formula	space group	case	functional	remark	result	experiment
Au5Pd	Cmmm	with the lattice vectors of NiAu5	EAM (force field)	-	lowest optical phonon at the zone centre (negative if imaginary) 77.58 cm⁻¹	-
In4As3S	I-42m	(102) surface	r2SCAN+rVV10	-	surface energy 0.52 J/m²	-
MgIn2S4	Imma	-	HSE06+D3	-	calculated least direct gap 2.22 eV	-
monoclinic BiBa2SbO6	-	(001)-oriented surface, terminated by a half-occupied layer of Bi over O, from the bulk band edges	HSE06	-	surface ionization energy 3.78 eV	-
CuPS	Pmn21	-	r²SCAN	without LO-TO splitting	highest zone-center phonon frequency 506 cm⁻¹	-
GaNb3C2	P63/mmc	-	PBEsol	-	volume 13.1 Å³ per atom	-
Cd3Al2P4	C2/c	-	r2SCAN+rVV10	doubtful: it includes the strain energy of another functional's geometry	formation energy -0.27 eV per atom	-
InAuMg2S4	Pmn21	-	HSE06	-	calculated least direct gap 2.22 eV; calculated band gap with spin-orbit coupling 2.15 eV	-
PbRhTiLi	F-43m	-	PBEsol	-	formation energy -0.43 eV per atom	-
Mn2CeSi2	I4/mmm	(103)-oriented surface, terminated by Mn over Si	r²SCAN	-	tensile surface stress averaged over directions 0.4 N/m	-
GaAlNP	P3m1	-0.75% uniaxial strain along [11-20]	HSE06	-	calculated band gap 0.00 eV	-
Nb2SiC	P63/mmc	-	r²SCAN	-	colour CIELAB (L*) 80; colour CIELAB (a*) 3; colour CIELAB (b*) 6; colour CIELAB (C*) 7	-
CaFeOSe	Pnma	-	r²SCAN	-	largest spin moment within a sphere 3.03 μB; best other order less best altermagnet -1.7 meV per magnetic atom	CaFeOSe (Cmc21): ordered moment 3.52 μB (for Fe, 5 K, powder neutron diffraction)
Nb2Ta2Ti3	C2/m	-	r²SCAN	-	formation energy 0.06 eV per atom	-
YSn2N3	P-3m1	-	r²SCAN	-	volume 14.4 Å³ per atom	-
NaTi2P4O14	P1	-	HSE06	-	sizes of the largest moments within atomic spheres (Ti) 0.71 μB	-
Cd2TeSe	P-4m2	-	HSE06 + SOC	-	undoped Seebeck coefficient with scattering by density of states (600 K) -938 μV/K; undoped Seebeck coefficient with scattering by density of states (900 K) -629 μV/K	-
VZrSi2O7	C2	-	PBEsol+DMFT	-	largest lasting moment of a d shell in the paramagnet 2.944 μB; largest instantaneous moment of a d shell 3.008 μB	-
Cd2Mg2CsAs3	Pmmm	-	PBEsol	-	formation energy -0.46 eV per atom	-
Ta2RhSi2	P4/mbm	-	PET-OMat-S (machine-learned potential)	doubtful: it relaxed to a cell whose proportions differ from the given one's by over 8%	lowest optical phonon at the zone centre (negative if imaginary) 31.49 cm⁻¹	-
VAgSb	P4/nmm	-	r²SCAN	-	calculated band gap 0.00 eV	-
Ga3Al2P3S3	Pmm2	Si on Ga's site, site 1a at 0 0 0, in the growth that favours it most	r2SCAN with HSE06 band edges	further charges may be stable	formation energy with Fermi level in mid gap 0.30 eV	-
PuLiBr3	P21/m	-	r2SCAN+U	-	energy above hull 16 meV/atom; density 5.01 g/cm³	-
PbCo2Fe	Fm-3m	-	PET-OMat-S (machine-learned potential)	-	longitudinal speed of sound in a polycrystal 3.909 km/s; transverse speed of sound in a polycrystal 1.525 km/s; elastic Debye temperature 212.7 K	-
CoAsO4	I41md	-	r2SCAN+U	-	volume 8.9 Å³ per atom	-
barium borophosphate	P3221	-	r²SCAN	-	rms displacement at 298 K (Ba, c) 0.081 Å; rms displacement at 298 K (Ba, perpendicular to c) 0.087 Å; rms displacement at 298 K (B, c) 0.070 Å; rms displacement at 298 K (B, perpendicular to c) 0.081 Å; rms displacement at 298 K (P, c) 0.068 Å; rms displacement at 298 K (P, perpendicular to c) 0.077 Å	-
Ti13Sr2O22	C2	-	r2SCAN+U	-	energy above hull 5 meV/atom; density 4.55 g/cm³	-
CuGaS0.75Se1.25	I-42d	random alloy	r²SCAN	-	formation energy -0.62 eV per atom	-
GaTaO4	I41md	holes	HSE06 + SOC	-	highest power factor over relaxation time (300 K) 5.6 ×10¹⁰ W/(m K² s); highest power factor over relaxation time (600 K) 15 ×10¹⁰ W/(m K² s); highest power factor over relaxation time (900 K) 25 ×10¹⁰ W/(m K² s)	-
SnGe2O6	Ibam	-	r²SCAN	-	depth of the self-trapped hole's level 2.23 eV; hole self-trapping energy 0.833 eV	-
lanthanum vanadate	I41/a	-	r²SCAN	-	electron Frohlich coupling 4.40; electron polaron binding 266 meV; electron polaron mass 8.3 m_e; hole Frohlich coupling 5.44; hole polaron binding 335 meV; mean longitudinal polar phonon 57 meV	-
Si4C3Ge	I-42m	-0.5% [110] uniaxial strain	HSE06	-	calculated smallest direct gap 0.785 eV; energy relative to the unstrained cell 0.353 meV/atom; uniaxial stress, positive in tension -1.772 GPa	-